DFT-r2SCAN gives scandium orthovanadate [Cmcm] a shear modulus of 50.3 GPa, a Young's modulus of 128 GPa, a Poisson ratio of 0.27, a density of 3.40 g/cm³, a hydrostatic bulk modulus of 85.3 GPa and a universal anisotropy index of 0.48. When ScVO4 (I41/amd) is measured, the density is 3.6 g/cm³. When ScVO4 (zircon, I41/amd) is measured, the bulk modulus is 178 GPa (300 K, high-pressure powder XRD).

DFT-r2SCAN predicts that GaYBa [P4/nmm] has a states at the Fermi level per eV per atom of its element (Ba 5d) of 0.14, a states at the Fermi level per eV per atom of its element (Y 4d) of 0.28, a states at the Fermi level per eV per atom of its element (Ga 4s) of 0.001 and a states at the Fermi level per eV per atom of its element (Ga 4p) of 0.17.

DFT-r2SCAN predicts that SrZr(AsO4)2 [P-3m1] has a mean Bader basin volume (Sr) of 17.8 Å³, a mean Bader basin volume (Zr) of 10.1 Å³, a mean Bader basin volume (As) of 7.5 Å³ and a mean Bader basin volume (O) of 16.9 Å³.

MS1 gives Nb6PtAu [Pm-3] a density of states within about 0.4 eV of the Fermi level of 1.054 states/eV per atom.

rVV10 predicts that Zn2SeCl2 [P-3m1] has a shear modulus (Hill average) of 16.15 GPa, a Young's modulus (Hill average) of 42.07 GPa, an elastic constant C11 of 87.35 GPa, an elastic constant C12 of 35.82 GPa and an elastic constant C13 of 15.17 GPa.

r²SCAN shifted to the HSE06 gap gives yttrium ultraphosphate [Pnma] an onset of direct absorption at 1 per μm of 8.27 eV, a calculated onset above band gap of 0.58 eV, an onset of direct absorption at 10 per μm of 8.76 eV, a direct absorption at 589 nm of 0.00 per μm and an efficiency of an ideal solar cell 0.5 μm thick by direct absorption of 0.0 %.

DFT-r2SCAN gives PtSc2Si2 [Immm] a states at the Fermi level per eV per atom of its element (Sc 3d) of 0.98, a states at the Fermi level per eV per atom of its element (Pt 5d) of 0.30 and a states at the Fermi level per eV per atom of its element (Si 3p) of 0.21.

DFT-HSE06 gives cubic boron monoarsenide [F-43m] a volume of 13.6 Å³ per atom. As measured, it has a volume of 13.63 Å³/atom (diffraction).